compound; space group; case; method; result; measured
PbBr2; Fm-3m; -; r2SCAN, of the electrons alone, at long wavelengths; "birefringence 0.000; index of refraction (n) 2.265"; PbBr2 (Pnma): refractive index 2.53 (white light)
Sc2Mg2Hf3Al13; P4mm; -; r²SCAN; total magnetic moment per atom 0.00 μB per atom; -
L10 TiAl; -; 1 + 1 superlattice; PBEsol; "density of electronic states g(E) within roughly 0.4 eV on either side of the Fermi level 0.876 states/eV per atom; intraband plasma frequency ω_p (isotropic average) 4.936 eV; basal-plane Drude plasma energy ħω_p 5.100 eV; unscreened plasma frequency along c 4.590 eV; ρ_0λ averaged over transport directions 8.595 10⁻¹⁶ Ω m²; in-plane ρ_0 × λ (⊥ c) 8.025 10⁻¹⁶ Ω m²"; -
hexagonal AgAl intermetallic; P-6m2; -; optB88-vdW; lowest ω_opt(Γ) (< 0 if imaginary) 115.0 cm⁻¹; -
trigonal Na2Gd6C3F8; P-3m1; -; PBE; "crystallographic density D_x 6.47 g/cm3; E_compound − E_competing phases 23 meV per atom; cohesion energy 5.40 eV per atom"; -
orthorhombic sodium silver antimonide Na2AgSb; Cmcm; -; r2SCAN+rVV10; "τ_4ph⁻¹/τ_tot⁻¹ for heat-carrying modes (r2SCAN-BTE, T = 300 K) 13 %; lattice thermal conductivity along the most conductive direction at 300 K (BTE, r2SCAN) 1.87 W/m-K"; -
rhombohedral zirconium aluminum carbide ZrAl4C4; R3m; -; r²SCAN; cell volume per atom 11.8 Å3/atom; -
hexagonal molybdenum titanium nitride MoTiN2; P-6m2; -; LDA; "density of electronic states g(E) within roughly 0.2 eV on either side of the Fermi level 0.571 states/eV per atom; mean carrier speed at the Fermi energy 2.796 10⁵ m/s"; -
trigonal scandium tantalum beryllium boride ScTaBe2B2; P-3m1; -; r²SCAN; "crystallographic density D_x 6.83 g/cm3; E_compound − E_competing phases 91 meV per atom; cohesion energy 5.87 eV per atom; density of states at the Fermi level 0.35 per eV per atom"; -
rhombohedral Sb2SiS3F4; R3; -; r2SCAN+rVV10; total magnetic moment per atom 0.00 μB per atom; -
tetragonal WNb3 intermetallic; P4/mmm; -; PBEsol; "lowest ω_opt(Γ) (< 0 if imaginary) 109.8 cm⁻¹; ρ_ph(300 K) in the ab plane 10.71 μΩ-cm; c-axis electron-phonon resistivity at 300 K 10.99 μΩ-cm; dimensionless electron–phonon coupling λ_el-ph 0.746; electron MFP at 300 K 5.614 nm"; -
tetragonal Mo2BH; I4/mcm; -; r²SCAN; E_form -0.16 eV per atom; -
alpha′-Ag3In; Pm-3m; at 5 GPa; PBEsol; "mean carrier speed at the Fermi energy 12.59 10⁵ m/s; polycrystalline shear modulus in the Voigt-Reuss-Hill approximation 33.54 GPa; isotropic Young's modulus in the Voigt–Reuss–Hill (VRH) scheme 92.79 GPa; C11 151.9 GPa; C12 122.4 GPa; C44 57.56 GPa"; Ag3In (alloy, P63/mmc) at ambient pressure: Young's modulus 82.3 GPa (303 K, nanoindentation)
antifluorite K2Se; Fm-3m; at 4 GPa; PBEsol; "lowest ω_opt(Γ) (< 0 if imaginary) 148.4 cm⁻¹; κ_l,avg (300 K) 5.407 W/m-K; direction-averaged lattice contribution to the thermal conductivity at 300 K with every element isotopically pure 5.485 W/m-K"; -
triclinic Pb(BF4)(PF6); P1; -; HSE06; calculated smallest direct band-gap energy E_g,dir 8.06 eV; -
orthorhombic thorium tin hydride ThSnH; Cmcm; -; linear response in PBEsol; λ 0.59; -